First-principles data

Task: estimate the HLE17 result for ordered Sn0.5Si0.125Ge0.375 (No. 160) (uniaxial strain ε = +1.5% along [0001]).
Answer: density of states within about 0.2 eV of the Fermi energy 0.110 states/eV per atom

Q: What does HSE06 give for TiAgAl2 intermetallic (No. 99)?
A: The density of states within about 0.2 eV of the Fermi energy is 0.432 states/eV per atom and the mean Fermi velocity ⟨vF⟩ is 4.918 10⁵ m/s.

Task: estimate the HSE06 result for La2Zn4AlGa3 (C222) (remark: doubtful).
Answer: density of states within about 0.2 eV of the Fermi energy 0.284 states/eV per atom

Q: What does HSE06 give for β-Po (10-10) (film thickness 8.2 Å)?
A: The density of states within about 0.2 eV of the Fermi energy is 0.250 states/eV per atom.

Task: estimate the PBEsol+SOC result for Hf2VSn intermetallic (No. 123).
Answer: density of states within about 0.2 eV of the Fermi energy 0.928 states/eV per atom

Task: estimate the PBEsol result for a thin film exposing the (001) face of La2Ni3Si2 (lanthanum nickel silicide) (≈12-Å-thick layer, indices in the ordered crystal's lattice basis).
Answer: density of states within about 0.2 eV of the Fermi energy 0.698 states/eV per atom

Task: estimate the PBEsol result for Mg2Pd3Zn intermetallic (No. 123).
Answer: density of states within about 0.2 eV of the Fermi energy 0.262 states/eV per atom

Q: What does HSE06 give for PuRh3 (Pm-3m) (+3% biaxial strain in the (110) plane) (remark: doubtful: the cells may be in different spin or electronic states, so their differences needn't come from the stated change)?
A: The density of states within about 0.2 eV of the Fermi energy is 1.014 states/eV per atom and the mean Fermi velocity ⟨vF⟩ is 3.335 10⁵ m/s.

Q: What does rSCAN give for ordered IrNiGe1.5Si0.5 (No. 6)?
A: The density of states within about 0.2 eV of the Fermi energy is 0.234 states/eV per atom.

Q: What does r2SCAN give for ordered HgGa0.5Al0.5 (No. 12) (in the Zn2GaAl lattice)?
A: The density of states within about 0.2 eV of the Fermi energy is 0.284 states/eV per atom and the mean Fermi velocity ⟨vF⟩ is 13.35 10⁵ m/s.

Q: What does PBEsol give for the (10-10) surface of NbTi2C3 (P-3m1) (13.3 Å film)?
A: The density of states within about 0.2 eV of the Fermi energy is 0.267 states/eV per atom.

Q: What does r2SCAN give for the (110) face of V3Mo2Rh intermetallic (No. 123) (film thickness 6.4 Å)?
A: The density of states within about 0.2 eV of the Fermi energy is 1.058 states/eV per atom.

Q: What does r2SCAN give for the (110) face of Au5AgZn4 intermetallic (No. 123) (film thickness 4.3 Å)?
A: The density of states within about 0.2 eV of the Fermi energy is 0.326 states/eV per atom.

Task: estimate the r2SCAN result for Ag3CoAl4 (P4/mmm).
Answer: density of states within about 0.2 eV of the Fermi energy 0.275 states/eV per atom, spin polarization around the Fermi energy 2.62 % and maximum local spin moment 0.969 μ_B

Q: What does LDA give for Nb2Mo (I4/mmm)?
A: The density of states within about 0.2 eV of the Fermi energy is 0.911 states/eV per atom and the mean Fermi velocity ⟨vF⟩ is 5.272 10⁵ m/s.

Q: What does LDA give for LaPdAuZn (R3m)?
A: The density of states within about 0.2 eV of the Fermi energy is 0.480 states/eV per atom and the mean Fermi velocity ⟨vF⟩ is 5.770 10⁵ m/s.

Measurements on Ca2FeMoO6 (P21/c) find an ordered moment of 4 μB (for Fe, neutron diffraction).
Task: estimate the r2SCAN result for Ca2FeMoO6 (calcium iron molybdenum oxide) (No. 123) (remark: doubtful).
Answer: density of states within about 0.2 eV of the Fermi energy 0.200 states/eV per atom, spin polarization around the Fermi energy -51.04 % and maximum local spin moment 3.962 μ_B

Q: What does mBEEF give for Sc2Au2Zn3 intermetallic (No. 12)?
A: The density of states within about 0.2 eV of the Fermi energy is 0.493 states/eV per atom.

Q: What does r2SCAN give for Sc2SiTe (R-3m) (+1% biaxial strain in the (10-10) plane)?
A: The density of states within about 0.2 eV of the Fermi energy is 0.156 states/eV per atom, the mean Fermi velocity ⟨vF⟩ is 5.535 10⁵ m/s, the E_strain is 1.875 meV per atom and the average in-plane stress (σxx + σyy)/2 (tensile > 0) is 1.313 GPa.

Task: estimate the OFR2 result for RaSr2RhO5 (Immm) (on the lattice of BaSr2RhO5) (remark: doubtful: the average over energy may be far from the value at the Fermi level itself, and can even change the other way).
Answer: density of states within about 0.2 eV of the Fermi energy 0.449 states/eV per atom

Task: estimate the LDA (VWN) result for TiGe2 (titanium germanide) (No. 70) (in the TiSi2 lattice).
Answer: density of states within about 0.2 eV of the Fermi energy 0.341 states/eV per atom

Task: estimate the PBEsol result for the (001) surface of EuIrSn2 (Cmcm) (15.0 Å film).
Answer: density of states within about 0.2 eV of the Fermi energy 1.371 states/eV per atom, spin polarization around the Fermi energy 63.99 % and maximum local spin moment 6.753 μ_B

Task: estimate the r2SCAN result for the (110) surface of VSn (I4/mmm) (9.0 Å film).
Answer: density of states within about 0.2 eV of the Fermi energy 0.954 states/eV per atom

Task: estimate the SCAN result for L1₂-ordered AgPt3 (+2.25% strain along [111], no Poisson relaxation).
Answer: density of states within about 0.2 eV of the Fermi energy 0.884 states/eV per atom and mean Fermi velocity ⟨vF⟩ 4.051 10⁵ m/s